Calculated properties

## rhombohedral Ag<sub>3</sub>Bi<sub>3</sub>TiS<sub>8</sub> (space group R-3m)
r²SCAN results
K/μ: 3.07
P-wave velocity V<sub>P</sub>: 3.78 km s⁻¹
shear-wave speed c<sub>s</sub>: 1.80 km s⁻¹
average sound speed v<sub>avg</sub>: 2.03 km s⁻¹
T<sub>Debye</sub>: 213 K
lower limit of lattice thermal conductivity: 0.51 W/(m K)

## trigonal ordered Hg<sub>0.5</sub>Zn<sub>0.5</sub>Se<sub>0.5</sub>Te<sub>0.5</sub> (space group P3m1)
LDA results
remark: doubtful: it includes the strain energy of another functional's geometry
E<sub>form</sub>: -0.29 eV atom⁻¹

## orthorhombic bismuth oxysulphide (space group Pnnm)
r²SCAN results
a-axis lattice constant: 3.922 angstrom
unit-cell parameter b: 11.96 angstrom
unit cell dimension c: 3.849 angstrom
D<sub>calc</sub>: 8.864 g/cm³
average nearest-neighbor distance: 2.368 angstrom
shortest S–X distance (X in the first shell): 3.001 angstrom
observed: a = 3.874 Å (X-ray diffraction, on the paper's own axes)

## Tl2AgCrCl6 (space group C2/m)
HSE results
size of the largest magnetic moment inside any chromium atomic sphere: 2.78 μ_B

## monoclinic Cu<sub>3</sub>POSe<sub>3</sub> (space group Cm)
r²SCAN results
effective hole mass parallel to b: 0.40 m_e
hole effective mass m<sub>h</sub>* at 20° from the (100) normal: 0.70 m_e
m<sub>h</sub>* (20° from c): 1.6 m_e

## NiAs-type titanium(II) selenide (space group P6<sub>3</sub>/mmc)
r²SCAN results
theoretical electronic band gap: 0.00 eV

## triclinic C<sub>14</sub>H<sub>11</sub>Cl<sub>3</sub>N<sub>4</sub>O<sub>2</sub> (space group P-1)
r2SCAN+rVV10 results
hull distance: 285 meV per atom
E<sub>coh</sub>: 4.96 eV atom⁻¹
D<sub>calc</sub>: 1.72 g/cm³

## Zr (10-11) contact on BAs (110)
r2SCAN+rVV10 with HSE06 band edges results
remark: this method failed a lab check: a barrier's change between two metals on one substrate
n-SBH: 1.04 eV
p-SBH: 0.713 eV

## tetragonal CdBeTe<sub>2</sub> (space group I-42d)
r²SCAN results
ordinary index of refraction n<sub>o</sub> (E ⊥ c): 2.745
index of refraction for c-polarized light: 2.652

## Na<sub>4</sub>Al<sub>3</sub>Ge<sub>3</sub>O<sub>12</sub>I sodalite
r²SCAN results
principal component of the electric field gradient at the oxygen site: 9.20 ×10²¹ V/m²
electric field gradient asymmetry η at the oxygen nucleus: 0.25
O NQCC (absolute value): 5.70 MHz
frequency of the uppermost O NQR line: 1.69 MHz
principal component of the electric field gradient at the iodine site: 0.00 ×10²¹ V/m²

## orthorhombic Fe<sub>2</sub>ZrO<sub>5</sub> (space group Cmcm), calculated at 300 K
r2SCAN+U results
median heat-carrier MFP: 65 nm
median heat-carrier speed: 3.3 km s⁻¹
median phonon scattering time for heat-carrying modes: 16 ps

## ZrNbO4 (space group I41md)
PBEsol+U results
remark: signs depend on the cell's orientation
piezoelectric constant e<sub>15</sub>: 0.20 C m⁻²
piezoelectric constant e<sub>31</sub>: 0.19 C m⁻²
piezoelectric constant e<sub>33</sub>: -0.04 C m⁻²